Calculated properties

With GGA-PBEsol, we obtain for MgGeZnSe3 (No. 156) (at 1 GPa) an atomic volume of 19.9 Å³ per atom. With r²SCAN, we obtain for ordered Mg0.75Zn0.25O (No. 8) an atomic volume of 11.8 Å³ per atom. Calculations on NaRhF6 (No. 148) with r2SCAN+D3(BJ) yield an atomic volume of 13.6 Å³ per atom. Calculations on Sr3Zn4 (No. 71) with r²SCAN yield an atomic volume of 28.8 Å³ per atom. When BeO (P63mc) is measured, the volume is 6.90 Å³/atom (diffraction). Calculations on BeO (F-43m) with GGA-PBEsol yield an atomic volume of 6.8 Å³ per atom. Calculations on Ba4Se3Br (I4/mmm) with r2SCAN+rVV10 yield an atomic volume of 35.6 Å³ per atom. Calculations on VS2Cl2 (No. 12) with r2SCAN+rVV10 yield an atomic volume of 20.6 Å³ per atom. In the lab, CsH (Fm-3m) shows a volume of 32.40 Å³/atom (diffraction). Calculations on rocksalt caesium hydride with B3LYP yield an atomic volume of 34.6 Å³ per atom. With r2SCAN+D3(BJ)-ATM, we obtain for CaClAt (P4/nmm) an atomic volume of 29.8 Å³ per atom. In experiments on MnP4 (P-1), the volume is 14.61 Å³/atom (diffraction). Calculations on 2-manganese tetraphosphide with r2SCAN+D4 yield an atomic volume of 14.3 Å³ per atom. With HSE06+D3, we obtain for tetragonal CHN (I4mm) (at 2 GPa) an atomic volume of 11.4 Å³ per atom. With r2SCAN+rVV10, we obtain for La2YInN (P4/mmm) an atomic volume of 25.3 Å³ per atom. In the lab, LaCuO3 (P4/mmm) at ambient pressure shows a volume of 11.59 Å³/atom (diffraction). Calculations on cubic perovskite LaCuO3 (at 16 GPa) with vdW-DF3-opt2 yield an atomic volume of 10.6 Å³ per atom. Calculations on K2Sr2NpO6 (C2/m) with r²SCAN yield an atomic volume of 19.0 Å³ per atom. Calculations on Sc8Ru2Pt (No. 44) with r²SCAN yield an atomic volume of 20.2 Å³ per atom. With r²SCAN, we obtain for ordered AgGa0.5Al0.5 (No. 160) an atomic volume of 16.7 Å³ per atom. Calculations on Gd2Zn(SO4)2(TeO3)2 (No. 2) with r²SCAN yield an atomic volume of 13.9 Å³ per atom. In the lab, RbY(TeO3)2 (Pnma) shows a volume of 17.90 Å³/atom (298 K, diffraction). With LDA, we obtain for RbY(TeO3)2 (Pnma) an atomic volume of 16.3 Å³ per atom. With r²SCAN, we obtain for Pd2NbAl (No. 123) an atomic volume of 15.1 Å³ per atom. In the lab, C9H7Br2NO2 (Cc) shows a volume of 11.96 Å³/atom (213 K, diffraction). With r2SCAN+rVV10, we obtain for C9H7Br2NO2 (No. 9) an atomic volume of 11.4 Å³ per atom. Calculations on ordered In0.25Al0.75As (No. 215) with HSEsol yield an atomic volume of 23.7 Å³ per atom. With PET-OMAD-S (machine-learned potential), we obtain for HfTe4 (No. 124) an atomic volume of 30.7 Å³ per atom. Calculations on Ca2Rh3Pt2B4 (No. 69) with r2SCAN+rVV10 yield an atomic volume of 13.9 Å³ per atom. With HSE12, we obtain for Rh4Cu2In2BC (I4/mmm) an atomic volume of 13.3 Å³ per atom. With r2SCAN+U, we obtain for CsRa2Ni2F9 (No. 160) an atomic volume of 15.6 Å³ per atom. As measured, Mo (Im-3m) has a volume of 15.59 Å³/atom (diffraction). With RPBE, we obtain for bcc molybdenum an atomic volume of 16.0 Å³ per atom. With r²SCAN, we obtain for ScTi2Sb (Cmcm) an atomic volume of 20.2 Å³ per atom. With r²SCAN, we obtain for CoPtAl2 (No. 225) an atomic volume of 13.2 Å³ per atom. Calculations on Tl2Sc6Sb3Te6 (No. 193) with r²SCAN yield an atomic volume of 30.9 Å³ per atom. Calculations on ZnFeF5 (P-1) with r2SCAN+U yield an atomic volume of 12.5 Å³ per atom. Calculations on Sr2MgCu4Si3 (No. 115) with r²SCAN yield an atomic volume of 18.0 Å³ per atom. In the lab, Ca4LaB3O10 (Cm) at ambient pressure shows a volume of 13.01 Å³/atom (diffraction). Calculations on Ca4LaB3O10 (No. 8) (at 7.5 GPa) with r²SCAN yield an atomic volume of 12.1 Å³ per atom.